Laboratory data

Task: give the experimental result for PrMn2Si2 (I4/mmm, Z = 2, diffraction).
Answer: unit-cell volume 170.5 Å³, or 17.05 Å³ per atom

Q: What unit-cell volume has been measured for FeSe2 (dzharkenite, pyrite type, Pa-3, Z = 4)?
A: 193.4 Å³, or 16.12 Å³ per atom.

Q: What unit-cell volume has been measured for TiRh3 (AuCu3 type, Pm-3m, Z = 1)?
A: 56.84 Å³, or 14.21 Å³ per atom.

Task: give the experimental result for Cs2CrH8Cl5O4 (C2/c, Z = 4, diffraction).
Answer: unit-cell volume 1442 Å³, or 18.03 Å³ per atom

Task: give the experimental result for HgBa2Ca2Cu3O8 (Hg-1223, P4/mmm, Z = 1).
Answer: unit-cell volume 233.9 Å³, or 14.62 Å³ per atom

Q: What unit-cell volume has been measured for AgGaTe2 (I-42d, Z = 4)?
A: 472.1 Å³, or 29.51 Å³ per atom.

Q: What unit-cell volume has been measured for Lu2FeS4 (Fd-3m, Z = 8, diffraction)?
A: 1262 Å³, or 22.54 Å³ per atom.

Task: give the experimental result for CrCuS2 (R3m, hexagonal axes, Z = 3, synchrotron powder diffraction).
Answer: unit-cell volume 196.1 Å³, or 16.34 Å³ per atom

Task: give the experimental result for MnH8C3N2O6 (Pna21, Z = 4, 290 K, diffraction).
Answer: unit-cell volume 825.2 Å³, or 10.32 Å³ per atom

Task: give the experimental result for ThN (NaCl type, Fm-3m, Z = 4, 298 K, melted, up to 1.2% oxygen impurity, Debye-Scherrer X-ray diffraction).
Answer: unit-cell volume 137.3 Å³, or 17.16 Å³ per atom

Task: give the experimental result for MgO (rock salt, Fm-3m, 8 atoms per cell, powder XRD).
Answer: unit-cell volume 74.09 Å³, or 9.26 Å³ per atom

Q: What unit-cell volume has been measured for ZnB4H12C3N2O8 (P212121, Z = 4, 293 K, diffraction)?
A: 1061 Å³, or 8.84 Å³ per atom.

Q: What unit-cell volume has been measured for KBrO4 (Pnma, Z = 4, diffraction)?
A: 395.9 Å³, or 16.50 Å³ per atom.

Task: give the experimental result for ReH4NO4 (I41/a, Z = 4, 60 K, diffraction).
Answer: unit-cell volume 446.8 Å³, or 11.17 Å³ per atom

Q: What unit-cell volume has been measured for CdCr2S4 (spinel, Fd-3m, Z = 8)?
A: 1075 Å³, or 19.19 Å³ per atom.

Task: give the experimental result for Cs2TeS2 (Cmc21, 20 atoms per cell).
Answer: unit-cell volume 726.5 Å³, or 36.32 Å³ per atom

Q: What unit-cell volume has been measured for Y2Co17 (Th2Zn17 type, R-3m, hexagonal axes, 57 atoms per cell)?
A: 735.1 Å³, or 12.90 Å³ per atom.

Task: give the experimental result for KAl(SO4)2 (P-3, Z = 1, 298 K, neutron powder diffraction).
Answer: unit-cell volume 154.1 Å³, or 12.84 Å³ per atom

Q: What unit-cell volume has been measured for EuAgIn (Imm2, 12 atoms per cell, X-ray diffraction)?
A: 325.3 Å³, or 27.11 Å³ per atom.

Task: give the experimental result for Al2CdTe4 (I-4, Z = 2, powder).
Answer: unit-cell volume 441.2 Å³, or 31.51 Å³ per atom

Task: give the experimental result for ZnI2 (HgI2 type (C13), tetragonal, P42/nmc, Z = 2, 298 K).
Answer: unit-cell volume 221.8 Å³, or 36.97 Å³ per atom

Q: What unit-cell volume has been measured for Cr2Ge2Te6 (trigonal, R-3, hexagonal axes, Z = 3, 270 K)?
A: 820.8 Å³, or 27.36 Å³ per atom.

Task: give the experimental result for ThZn4 (body-centred tetragonal, I4/mmm, Z = 2).
Answer: unit-cell volume 189.8 Å³, or 18.98 Å³ per atom

Q: What unit-cell volume has been measured for ZnSnF6 (R-3, hexagonal axes, 24 atoms per cell, diffraction)?
A: 325.2 Å³, or 13.55 Å³ per atom.